Simulation summary

Task: estimate the PBE result for Mg5HgGa3Al in R3m.
Answer: average volume per atom 19.9 Å3/atom

Task: estimate the PBE result for Cs2BaPbCl6 in P4/mmm, tetragonal (4 GPa).
Answer: average volume per atom 35.3 Å3/atom

Q: What does r2SCAN give for LaSiGe in I-4m2, tetragonal (1/1 superlattice)?
A: The average volume per atom is 23.0 Å3/atom.

Task: estimate the Tersoff (force field) result for zinc-blende GaAs ((001) plane strained biaxially by -1.5%).
Answer: average volume per atom 22.2 Å3/atom
When unstrained GaAs (F-43m) is measured, the volume is 22.59 Å³/atom (diffraction).

Q: What does LDA give for KBiS2 in R-3m?
A: The average volume per atom is 26.0 Å3/atom.
Experimentally, KBiS2 (R-3m) has a volume of 27.18 Å³/atom (293 K, diffraction).

Q: What does LDA give for cubic ZnTe (1.5 GPa)?
A: The average volume per atom is 26.0 Å3/atom.
Experimentally, ZnTe (F-43m) at ambient pressure has a volume of 28.22 Å³/atom (diffraction).

Q: What does PBE give for HfTaNb2N4 in P4mm?
A: The average volume per atom is 11.0 Å3/atom.

Task: estimate the PET-OMat-S (machine-learned potential) result for Li2CuSb in F-43m, cubic (uniaxial [111] strain of -1%).
Answer: average volume per atom 15.8 Å3/atom

Q: What does PET-OMAD-S (machine-learned potential) give for orthorhombic FeS2 (5 GPa)?
A: The average volume per atom is 12.6 Å3/atom.
In experiments on FeS2 (Pnnm) at ambient pressure, the volume is 13.61 Å³/atom (diffraction).

Q: What does r2SCAN+rVV10 give for NaBiO2 in Fdd2, orthorhombic?
A: The average volume per atom is 15.0 Å3/atom.
Experimentally, NaBiO2 (C2/c) has a volume of 15.60 Å³/atom (diffraction).

Task: estimate the r2SCAN+rVV10 result for Cs2Nb2OSe5 in P21, monoclinic.
Answer: average volume per atom 31.1 Å3/atom

Q: What does r2SCAN+rVV10 give for Li5Zn4Si4 in R3m?
A: The average volume per atom is 15.1 Å3/atom.

Q: What does r2SCAN give for Cs2CoMn2S4 in C222?
A: The average volume per atom is 25.4 Å3/atom.

Q: What does r2SCAN give for HfNbCN in P3m1, trigonal?
A: The average volume per atom is 11.5 Å3/atom.

Q: What does r2SCAN+rVV10 give for LaAc2In in P4/mmm, tetragonal?
A: The average volume per atom is 35.7 Å3/atom.

Q: What does r2SCAN+U give for Cr2ClF5 in C2, monoclinic?
A: The average volume per atom is 13.4 Å3/atom.